Crystal, Symmetry, System, experiment, Functional, Remark, Result
Rb3SrPu2O9, Cm, -, -, r2SCAN+U, -, VBM offset between the two spin channels 0.76 eV; width of the fully spin-polarized energy window above the CBM 0.13 eV
Mg2MnNb2O8, C2/c, at 600 K, -, r2SCAN+U, -, lattice contribution to the thermal conductivity along a within one grain of size 100 nm 2.0 W/m·K; b-axis lattice thermal conductivity of a single 100 nm grain 2.3 W/m·K; lattice contribution to the thermal conductivity along c within one grain of size 100 nm 3.0 W/m·K
Rb2Mn3S4, Ibam, -, -, r2SCAN+rVV10, -, one-dimensional r.m.s. amplitude of vibration of rubidium atoms at 298 K 0.139 angstrom; one-dimensional r.m.s. amplitude of vibration of manganese atoms at 298 K 0.110 angstrom; one-dimensional r.m.s. amplitude of vibration of sulfur atoms at 298 K 0.113 angstrom
Mg3AuGa3Ge2, P-62m, -, -, r2SCAN, "metallic, and in good metals electrons carry most of the heat", Wiedemann–Franz electronic thermal conductivity at 300 K 30 W/m·K; bulk/shear modulus ratio 2.47; longitudinal sound velocity vL 4.23 km s⁻¹; sound velocity vT (shear mode) 2.17 km s⁻¹; Debye sound velocity vD 2.43 km s⁻¹; θ_Debye 275 K; minimum lattice thermal conductivity κ_min 0.69 W/m·K
zircon-type O4SiZr, -, -, "shear modulus 109.3 GPa (single crystal, 295 K, Voigt-Reuss-Hill average of measured adiabatic elastic constants), Young's modulus 226 GPa (zircon, ceramic, sintered product), Poisson's ratio 0.25 (zircon, 298 K), C11 423 GPa (zircon), C12 70.3 GPa (ultrasonic pulse superposition and phase comparison), C13 154.2 GPa (zircon, single crystal, 298 K)", r2SCAN+rVV10, -, orientation-averaged shear modulus G 108 GPa; polycrystalline Young's modulus E 279 GPa; orientation-averaged Poisson's ratio 0.299; elastic stiffness c11 430 GPa; elastic stiffness c12 69.4 GPa; elastic stiffness c13 156 GPa
AuRb3S2, R-3c, -, -, r2SCAN+rVV10, -, effective mass of conduction electrons within the a–b plane 0.93 m_0; electron mass parallel to the c-axis 0.30 m_0
Ac4O4Se4Ti, C2/m, -, -, r2SCAN, -, me* 0.98 m_0
delafossite YCuO2, R-3m, "Mg on Cu's site, in the growth that favours it most", -, r2SCAN with HSE06 band edges, -, ΔEf(q = +1) with the Fermi energy at the VBM 0.92 eV; ΔEf(q = 0) with the Fermi energy at the VBM 3.48 eV; ΔEf(q = -1) with the Fermi energy at the VBM 6.28 eV; ΔEf(q = -2) with the Fermi energy at the VBM 9.87 eV; ΔEf(q = -3) with the Fermi energy at the VBM 13.48 eV
AgCaF6Sc, P42nm, -, -, r2SCAN shifted to the HSE06 gap, -, threshold energy for direct absorption of 1 per micrometer 6.11 eV; calculated excess of the optical onset over the energy gap 0.97 eV; threshold energy for direct absorption of 10 per micrometer 6.52 eV; optical absorption coefficient for vertical transitions at a wavelength of 589 nm 0.00 per μm; ideal solar cell efficiency for a 0.5 μm thick absorber with direct absorption only 0.0 %
Au4Ca2Ga3Mg, P-4m2, -, -, r2SCAN, -, modulus of rigidity 18.7 GPa; Young's modulus E 52.0 GPa; Poisson's coefficient ν 0.39; volumetric mass density 8.83 g/cc; modulus of hydrostatic compression 75.8 GPa; A^U 0.35
Cl6CsFePu, C2, -, -, r2SCAN+U, -, main component Vzz of the EFG tensor at Cs -5.38 ×10²¹ V/m²; ηQ(Cs) 0.11; magnitude of CQ(Cs) 0.446 MHz; highest Cs NQR frequency 0.096 MHz; main component Vzz of the EFG tensor at Fe 19.0 ×10²¹ V/m²; ηQ(Fe) 0.03
InPbSb, P63mc, -, -, PET-MAD-S 1.6 (machine-learned potential), -, V/N 31.8 Å³ per atom